BaZnSnF6 [P3] / r²SCAN / volume per atom: 15.0 Å³ per atom
Mn3FeAs2 [Ibam] / r²SCAN / volume per atom: 15.1 Å³ per atom
NbGa [Cmcm], -1.5% biaxial strain in the (010) plane / HSE06 / volume per atom: 16.1 Å³ per atom
Ba5InGe2 [I4/mcm] / r²SCAN / volume per atom: 41.3 Å³ per atom
Na3ReBr2Cl6 [C2/m] / r²SCAN+rVV10 / volume per atom: 26.0 Å³ per atom
ordered Mg0.8Zn0.2Se [I-4m2] / r²SCAN / volume per atom: 25.5 Å³ per atom
ordered PdIn0.5Al0.5 [P4/mmm] / optB88-vdW / volume per atom: 16.6 Å³ per atom
ordered Cd0.8Mg0.2S0.2Te0.8 [Cm] / r²SCAN / volume per atom: 32.6 Å³ per atom
Hf3Rh [Pm-3n] / PBEsol / volume per atom: 18.7 Å³ per atom
Sc2AgGa [Fm-3m] / PET-MAD-S 1.6 (machine-learned potential) / volume per atom: 19.3 Å³ per atom
SrMg6Zn6 [Immm] / r²SCAN / volume per atom: 19.1 Å³ per atom
Li7RhO6 [R3] / r²SCAN / volume per atom: 8.8 Å³ per atom
Fe0.5Rh0.5Ga3 [P42/mnm], random solid solution / r²SCAN / volume per atom: 16.5 Å³ per atom
ordered Ta1.5Nb2.5Si3 [Amm2] / SevenNet-l3i5 (machine-learned potential) / volume per atom: 16.2 Å³ per atom
Ti3Pd5 [P4/mmm] / r²SCAN / volume per atom: 15.3 Å³ per atom
SmHoS2Br2 [Pmm2] / r²SCAN+rVV10 / volume per atom: 29.5 Å³ per atom
InF3 [R-3c] / PBEsol / volume per atom: 15.0 Å³ per atom; vs experiment: volume 15.19 Å³/atom (diffraction)
InSiTe3 [P-31m], +1.6% equibiaxial strain in (0001) / r²SCAN+D3(BJ) / volume per atom: 32.0 Å³ per atom
Sn2(SO4)3 [R-3] / r²SCAN+rVV10 / volume per atom: 13.4 Å³ per atom
BaMg5Zn2 [Immm] / r²SCAN / volume per atom: 24.9 Å³ per atom
K4NaCu3F12 [Im-3m] / r²SCAN / volume per atom: 13.3 Å³ per atom
Ni2Pd6Sb [C2/m] / r²SCAN / volume per atom: 14.7 Å³ per atom
Cs2PdBr3Cl [Amm2] / LC-ωPBE / volume per atom: 41.9 Å³ per atom
Hg3STe2 [P1] / PET-OMat-S (machine-learned potential) / volume per atom: 32.1 Å³ per atom
K4NiP2S8 [P-1] / LDA / volume per atom: 23.4 Å³ per atom
ordered AgInSe1.5S0.5 [C2] / HSE06+D3 / volume per atom: 26.0 Å³ per atom
Ni3Cr2Sb(PO4)6 [R3] / r²SCAN+U / volume per atom: 11.8 Å³ per atom
Sc2Ga2Al5 [P4/mmm] / r²SCAN / volume per atom: 17.3 Å³ per atom
Ca2RuPtSn4 [Amm2] / r²SCAN / volume per atom: 22.5 Å³ per atom
Rb4AgI2Br [P2/m] / r²SCAN+rVV10 / volume per atom: 45.6 Å³ per atom
SrY4Ag5 [P4/mmm] / HSE06 / volume per atom: 25.3 Å³ per atom
ordered Hf0.5Ti0.5Te2 [P2/m] / r²SCAN+rVV10 / volume per atom: 29.1 Å³ per atom